DFT results

Crystal & Symmetry & Case & Method & Remark & Result & lab value \\
\hline
Ag$_8$Zn$_2$Ga & C2/m & - & r²SCAN & - & heat of formation 0.0 eV per atom & - \\
K$_3$ErSi$_3$O$_8$(OH)$_2$ & Pnma & antisite potassium on the erbium sublattice & r2SCAN with HSE06 band edges & further charges may be stable; 4f levels left out & (-1/-2) defect level above the top of the valence band 2.92 eV; (-1/-2) defect level below the bottom of the conduction band 3.61 eV & - \\
CsO(110) surface & Cmce & 15.9 Å slab & MS1 & doubtful: it includes the strain energy of another functional's geometry & surface formation energy 0.2 J/m^2 & - \\
Y$_3$CuSiS$_7$ & P6$_3$ & missing silicon atom, defect formation energy minimized over growth conditions & r2SCAN with HSE06 band edges & further charges may be stable & energy of formation for net charge -4 with the electron chemical potential at the VBM 8.64 eV & - \\
Mg(H2PO4)2·2H2O & P21/c & - & r2SCAN+rVV10 & - & vibrational Helmholtz free energy at 50 K 175 meV per atom; vibrational Helmholtz free energy at 100 K 174 meV per atom; vibrational Helmholtz free energy at 200 K 168 meV per atom; vibrational Helmholtz free energy at 298 K 158 meV per atom; vibrational Helmholtz free energy at 600 K 104 meV per atom; vibrational Helmholtz free energy at 1000 K -10 meV per atom & - \\
K$_2$ZrWO$_6$ & Fm-3m & - & LAK & doubtful & hole conductivity effective mass (directional harmonic mean) 1.613 m_e & - \\
Al2Ti2O7 & C2/m & - & r2SCAN50 & - & computed band gap 8.2 eV & - \\
CdSe$_2$O$_5$ & C2/c & - & r²SCAN & - & G-modulus 15.6 GPa; elastic modulus 41.2 GPa; negative ratio of transverse to axial strain 0.32; mass density 4.79 g/cc; bulk modulus 31.7 GPa; universal anisotropy index A^U 4.5 & - \\
Sc$_2$CF$_2$ & R-3m & ultrathin sheet, 3-layer slab & r2SCAN+D3(BJ) & - & cleavage energy 0.3 J/m^2 & - \\
Sc$_3$Mg$_2$Pt$_3$ & P6$_3$/mcm & - & r²SCAN & - & ρλ product along the least favorable axis 18.5 ×10⁻¹⁶ Ω m² & - \\
non-crystalline 38.6La$_2$O$_3$–48.5TiO$_2$–12.9Al$_2$O$_3$ (mol%) & - & - & r²SCAN & a learned potential made the glass & DC dielectric constant 22.197 & - \\
Ba$_3$Si$_2$As$_4$ & C2/c & - & HSE06 & - & volume per atom 31 Å³ per atom & volume 30.00 Å³/atom (diffraction) \\
TlAlGeS$_3$ & P2$_1$/m & silicon substituting for aluminum & r2SCAN with HSE06 band edges & - & (+1/0) defect level above the top of the valence band 0.88 eV; (+1/0) defect level below the bottom of the conduction band 0.23 eV; (0/-1) defect level above the top of the valence band 0.89 eV; (0/-1) defect level below the bottom of the conduction band 0.23 eV & - \\
Ca$_2$Sc$_2$O$_5$ & C2/m & - & MACE-MPA-0 (machine-learned potential) & - & bulk modulus B 129 GPa & - \\
Y$_5$Rh$_2$Bi & I4/mcm & - & r²SCAN & - & mean Bader basin volume V$_{Bader}$ of Y 19.2 Å^3; mean Bader basin volume V$_{Bader}$ of Rh 33.0 Å^3; mean Bader basin volume V$_{Bader}$ of Bi 45.3 Å^3 & - \\
Ti$_4$IrZn$_3$ & P4/mmm & - & r²SCAN & - & Fermi-level density of states 0.58 per eV per atom & - \\
PbLu$_2$Br$_2$ & R-3m & - & HSE06 & - & computed smallest direct gap 1.07 eV; computed fundamental gap including spin–orbit effects 0.00 eV & - \\
FeNi$_2$Zn & Pmmm & - & r²SCAN & - & electric field gradient V$_{zz}$ at Fe 2.14 ×10²¹ V/m²; asymmetry parameter η of the Fe EFG tensor 0.92; electric field gradient V$_{zz}$ at Ni -1.69 ×10²¹ V/m²; asymmetry parameter η of the Ni EFG tensor 0.33; Ni quadrupolar coupling constant C$_Q$ (absolute value) 6.64 MHz; highest nuclear quadrupole resonance frequency of nickel 3.38 MHz & - \\
Sc$_2$CuAs & P2$_1$/m & - & r²SCAN & - & L* 67; a* 4; CIELAB b* (+ yellow, − blue) -7; CIE 1976 a,b chroma 8 & - \\
ScHfZr$_4$Ge$_4$ & P4/m & - & r²SCAN & - & stiffness coefficient c$_{16}$ -2.0 GPa & - \\
Y$_3$GaSe$_2$ & Immm & (001) biaxial strain, ε$_∥$ = +2%, ε$_⊥$ = 0 & optB88-vdW & - & DOS within ~0.2 eV of E$_F$ 0.262 states/eV per atom & - \\
SbP3O9 & C2221 & - & r²SCAN & - & electric field gradient V$_{zz}$ at Sb -22.5 ×10²¹ V/m²; asymmetry parameter η of the Sb EFG tensor 0.17; Sb quadrupolar coupling constant C$_Q$ (absolute value) 295 MHz; highest nuclear quadrupole resonance frequency of antimony 88.1 MHz & - \\
Ti5GeSb2 & I4/mcm & - & r²SCAN & - & imaginary part of the dielectric constant due to interband transitions at 0.5 eV 56; imaginary part of the dielectric constant due to interband transitions at 0.75 eV 46; imaginary part of the dielectric constant due to interband transitions at 1 eV 35; imaginary part of the dielectric constant due to interband transitions at 1.25 eV 26; imaginary part of the dielectric constant due to interband transitions at 1.5 eV 22; imaginary part of the dielectric constant due to interband transitions at 2 eV 14 & - \\
Cs$_3$SO$_4$H & P-43m & cell parameters taken from Cs$_3$SO$_4$F & HSE06+BSE & - & real part of the complex refractive index at 589 nm with excitonic effects 1.823 & - \\
FeGaAl(110) surface & I4mm & 10.7 Å slab & MGGAC & - & largest atomic spin magnetic moment 2.552 μ_B & - \\
Fd-3m TiW(100) [bcc (100)] on Fm-3m CdF2(111), fit 2 & - & - & r2SCAN+rVV10 & - & shortest nearest-neighbour distance across the interface 1.87 Å; interfacial dipole energy -0.929 eV & - \\
Ba$_2$MnTiO$_6$ & R-3m & - & r2SCAN+U & - & density of states effective mass for electrons 10 m_e; effective density of states at the conduction band edge at 300 K 8.4e+20 cm^-3; energy separation to the next conduction band of the same spin 0.00 eV; valence-band hole effective mass 3.3 m_e; hole density-of-states effective mass 3.0 m_e; effective density of states in the valence band at 300 K 1.3e+20 cm^-3 & - \\
Sc$_5$AgIn$_4$ & P4/mmm & - & r²SCAN & - & real permittivity ε′ at 633 nm 2.0; ε″(633 nm) 16 & - \\
La3PTe2 & C2/c & - & r2SCAN+rVV10 & - & electric field gradient V$_{zz}$ at P -0.97 ×10²¹ V/m²; asymmetry parameter η of the P EFG tensor 0.16 & - \\
Cs3AmO2Cl4 & C2/c & - & r2SCAN+rVV10 & - & net magnetic moment μ 0.4 μ_B/atom & - \\
Ti2Co2Ni2GaAl & P-4m2 & neutral Co vacancy, 32-atom cell & r²SCAN & - & mean outward NN displacement Δr around the defect -0.052 Å; maximum displacement of a host atom from its unrelaxed position 0.092 Å & - \\
Ni$_2$FeGeO$_6$ & P1 & - & r2SCAN+U and HSE06 & - & static relative permittivity 14 & - \\